Computed values

At the r²SCAN level, tetragonal K3InBr4 (I4/mmm) shows a lattice constant a of 6.608 Å, a lattice constant c of 13.25 Å, a density of 3.167 g/cm³, a mean distance to the nearest neighbour of 3.299 Å, a shortest distance from In to its first shell of neighbours of 3.304 Å and a longest distance from In to its first shell of neighbours of 3.334 Å.
According to r²SCAN, Hf2NbMo3 (R-3m) (+2% biaxial strain in the (0001) plane) has a lattice constant a of 5.458 Å, a lattice constant c of 13.09 Å, a density of 10.88 g/cm³, a mean distance to the nearest neighbour of 2.845 Å, a shortest distance from Nb to its first shell of neighbours of 2.691 Å and a longest distance from Nb to its first shell of neighbours of 2.691 Å.
According to r²SCAN, SrCu2O2 (I41/amd) (+2% uniaxial strain along [001]) has a lattice constant a of 5.406 Å, a lattice constant c of 10.04 Å, a density of 5.584 g/cm³, a mean distance to the nearest neighbour of 1.980 Å, a shortest distance from Cu to its first shell of neighbours of 1.849 Å and a longest distance from Cu to its first shell of neighbours of 1.849 Å. In experiments on unstrained SrCu2O2 (I41/amd), a = 5.469, c = 9.826 Å (powder) and the density is 5.54 g/cm³ (single crystal, X-ray density, X-ray diffraction).
At the r²SCAN level, beta-chromium heminitride (under an applied pressure of 4 GPa) shows a lattice constant a of 4.743 Å, a lattice constant c of 4.366 Å, a density of 6.911 g/cm³, a mean distance to the nearest neighbour of 1.907 Å, a shortest distance from N to its first shell of neighbours of 1.900 Å and a longest distance from N to its first shell of neighbours of 1.929 Å. Experiment gives Cr2N (hexagonal close-packed, N superlattice, P-31m) at ambient pressure a = 4.759, c = 4.438 Å (Cr-rich end of homogeneity range). Experiment gives Cr2N (hexagonal, P-31m) at ambient pressure a density of 6.51 g/cm³ (theoretical).
According to r²SCAN, tetragonal MoCo4Al5 (P4/mmm) has a lattice constant a of 2.820 Å, a lattice constant c of 15.11 Å, a density of 6.450 g/cm³, a mean distance to the nearest neighbour of 2.468 Å, a shortest distance from Co to its first shell of neighbours of 2.423 Å and a longest distance from Co to its first shell of neighbours of 2.453 Å.
At the r2SCAN+rVV10 level, In incorporated on the Si sublattice in trigonal SiSb4Te7 (P-3m1) (1 of 4 replaced) shows a lattice constant a of 4.261 Å, a lattice constant c of 24.05 Å, a mean distance from the doped site to its 6 nearest neighbours of 3.037 Å and a change in volume per atom of 0.325 %.
At the r2SCAN+rVV10 level, trigonal WMo3S6Te2 (P3m1) shows a lattice constant a of 3.259 Å, a lattice constant c of 25.85 Å, a density of 6.421 g/cm³, a mean distance to the nearest neighbour of 2.464 Å, a shortest distance from S to its first shell of neighbours of 2.406 Å and a longest distance from S to its first shell of neighbours of 2.425 Å.
According to r²SCAN, orthorhombic Ca2Co2GeN (Immm) has a lattice constant a of 3.843 Å, a lattice constant b of 6.049 Å, a lattice constant c of 8.756 Å, a density of 4.645 g/cm³, a mean distance to the nearest neighbour of 2.093 Å and a mean distance from Ge to its 4 nearest neighbours of 2.316 Å.